Simulation summary

Compound; Symmetry; Case; Method; Result; experiment
GaPSeS3; P1; -; DFT (r2SCAN); specific isochoric heat capacity cv at T = 298 K 0.469 J/g·K; -
F2HgINa; P2_1/m; -; r2SCAN + SOC; Eg (r2SCAN+SOC) 1.86 eV; -
CoFeGeRu; F-43m; superlattice with a 1 + 1 repeat; DFT (LDA); magnetic moment 1.17 μ_B/atom; CoFeGeRu (F-43m): saturation moment per atom 1.25 μB (5 K, isothermal magnetisation)
MgHg2Cd2Te5; I-4m2; at 300 K; r2SCAN+rVV10; "3rd-order/2nd-order force ratio in percent for thermal displacements with classical statistics 26; 4ph percentage of the scattering rate of heat-carrying modes 40; coherences' conductivity κC as a percentage of total lattice thermal conductivity 13"; -
CrNaO8U2; Cmmm; -; r2SCAN+U; "300 K effective density of valence-band states NV 6.6e+19 cm^-3; E(VB) − E(VB−1) in the spin channel of the valence-band maximum 0.26 eV; absolute energy difference between the majority- and minority-spin VBMs 0.44 eV"; -
CoO4SrY; C2; -; hybrid DFT (HSE06); "theoretical lowest direct bandgap 3.02 eV; theoretical band gap in the presence of spin-orbit coupling 3.01 eV"; -
Nb2Ga0.75Sn0.25C; P6_3/mmc; disordered solid solution; DFT (r2SCAN); "mixing energy -0.9 meV atom⁻¹; regular solution parameter Ω -0.020 eV per shared site; mass per unit volume 7.85 g cm⁻³; excess volume relative to Vegard's law -0.1 %"; -
O6PtSnSr2; P2_1/c; 119Sn Mössbauer spectrum; DFT (r2SCAN); "Sn isomer shift δ (vs. CaSnO3 or SnO2) 0.14 mm/s; nuclear quadrupole splitting of Sn 0.06 mm/s; zz component of the Sn electric-field-gradient tensor in its principal axis system -0.64 ×10²¹ V/m²; quadrupole asymmetry parameter for tin 0.92"; -
AuV6; R-3; -; hybrid DFT (HSE06); density of states within about 0.2 eV of the Fermi energy 0.618 states/eV per atom; -
OSSb2Sr5; P4/mmm; -; hybrid DFT (HSE06); theoretical band gap Eg 1.59 eV; -
Ti5Si3(0001) (P6_3/mcm)/Pd(111) (Fm-3m); -; -; r2SCAN+rVV10; "ideal work of separation (W_sep) 4.97 J m⁻²; closest atomic contact across the interface 2.39 Å; work function difference (Ti5Si3 minus Pd) -2.17 eV"; -
ordered Li2Si0.5Ge0.5Te3; Pmm2; superlattice with a 2 + 2 repeat; DFT-PBEsol; formation enthalpy -0.46 eV/atom; -
AsBaMnO6; P312; -; r2SCAN+U; "Im ε_inter at ħω = 3 eV 1.5; Im ε_inter at ħω = 5 eV 2.3"; -
Cu2NiGeO4; P2/m; at 600 K; r2SCAN+U; "50% quantile of the κL-weighted phonon frequency distribution 59 cm^-1; 90% quantile of the κL-weighted phonon frequency distribution 238 cm^-1"; -
Al2Se2SrTe2; Cccm; (011) face; the study of adsorption in HSE06 (starting from r2SCAN+rVV10's structures); "adsorption energy E_ads of O at the HSE06 level 0.73 eV; adsorption energy E_ads of S at the HSE06 level 0.21 eV; E_ads(O) − E_ads(S) (HSE06) 0.52 eV"; -
Fe5Ga; C2/m; -; DFT (r2SCAN); "logarithmic derivative of the magnetic moment with respect to volume 0.70; inverse volume compressibility 162 GPa"; -
Fm-3m Co2FeGa(110) on Pm-3m CoGa(110); -; -; r2SCAN+rVV10; "ideal work of separation (W_sep) 4.76 J m⁻²; closest atomic contact across the interface 2.42 Å; work function difference (Co2FeGa minus CoGa) -0.28 eV"; -
Rb2SnO2; P212121; -; DFT (r2SCAN); electron band mass 1.50 m_0; -
ThZn2; P6/mmm; -; DFT (r2SCAN); "dω_max/dP 3.5 cm-1/GPa; Grueneisen coefficient of the highest-lying vibrational mode 1.40; minimum phonon Gruneisen parameter with a low-frequency cutoff of 50 cm-1 1.1; bulk modulus B 76 GPa"; -
In3MnTi4; P4/mmm; -; DFT (r2SCAN); highest spin moment in any atom-centred sphere 0.91 Bohr magnetons; -
CsCl-type HgMn; -; -; DFT (r2SCAN); mass per unit volume 11.6 g cm⁻³; -
FeMn5Ta6; Immm; -; DFT (r2SCAN); "Ta 5d partial density of states at the Fermi level per eV per Ta atom 0.33; Mn 3d partial density of states at the Fermi level per eV per Mn atom 0.31; Fe 3d partial density of states at the Fermi level per eV per Fe atom 1.10"; -
AgCdNaO4Pb; I-4; -; SevenNet-l3i5 (machine-learned potential); softest optical mode frequency at q = 0 (negative if unstable) 44.17 cm^-1; -
defect chalcopyrite HgIn2Te4; -; -; r2SCAN+rVV10; "zz component of the Te electric-field-gradient tensor in its principal axis system -22.0 ×10²¹ V/m²; quadrupole asymmetry parameter for tellurium 0.42"; -